Simulation summary

- Zr6CuAuAl4 in I4/mmm: r2SCAN+rVV10 computed band gap 0.00 eV
- Ba3BiO5 in P-1: hybrid DFT (HSE06) computed band gap 1.52 eV
- K4MnAs2S8 in P2/c: hybrid DFT (HSE06) computed band gap 2.95 eV
- W2O3IBr3 in Cm: hybrid DFT (HSE06) computed band gap 0.00 eV
- MgVO3 in R-3, antiferromagnetic order between adjacent (10-10) planes: r2SCAN+D3(BJ)-ATM computed band gap 0.87 eV
- NiSnO3 in R-3: hybrid DFT (HSE06) computed band gap 3.23 eV
- zincblende BeTe, +1.6% (111) biaxial strain: HLE17 computed band gap 3.11 eV [observed: unstrained BeTe (zinc blende, F-43m): band gap 2.8 eV (300 K, indirect, optical reflection)]
- 3R-YCuO2: hybrid DFT (HSE06) computed band gap 3.97 eV [observed: YCuO2 (phase not stated): optical gap 3.5 eV]
- Zr3Ga in Pmma: DFT (r2SCAN) computed band gap 0.00 eV
- Rb2PdSe16 in P-4b2: hybrid DFT (HSE06) computed band gap 1.61 eV
- La2FeAlO6 in I4/m, under biaxial strain of +3% in the (001) plane, other dimensions fixed: hybrid DFT (HSE06) (remark: not the ground state; doubtful: two programs disagree under PBEsol) computed band gap 3.51 eV
- hexagonal diamond Si in P63/mmc, under +1.5% shear between [1-100] and [0001]: TPSS computed band gap 0.53 eV [observed: unstrained Si (4-layer polytype, P63/mmc): band gap 1.2 eV (optical transmission)]